Calculated properties

At the r²SCAN+rVV10 level, HfMoZr4N6 in Pm, monoclinic (uniaxial strain ε = -1.2% along [001]) shows a volume of 11.5 Å^3/atom.
At the DFT (r2SCAN) level, Fe2PdAl3 in P4/mmm shows a volume of 12.9 Å^3/atom.
At the r²SCAN+U level, CoPaF6 in R-3, rhombohedral shows a volume of 16.2 Å^3/atom.
According to DFT (r2SCAN), CaBeB2O5 in C2, monoclinic has a volume of 9.8 Å^3/atom. Experiment gives CaBeB2O5 (P21/c) a volume of 9.16 Å³/atom (diffraction).
At the r²SCAN+rVV10 level, LiPtSbS3 in P212121 shows a volume of 20.4 Å^3/atom.
At the DFT (r2SCAN) level, Ti2Cu3 in P4/nmm shows a volume of 13.5 Å^3/atom. Experiment gives it a volume of 13.67 Å³/atom (diffraction).
At the r²SCAN+rVV10 level, TlSnGe2Br8 in P-1, triclinic shows a volume of 33.2 Å^3/atom.
At the r²SCAN+rVV10 level, CH3O3PPb in R-3, rhombohedral shows a volume of 14.0 Å^3/atom.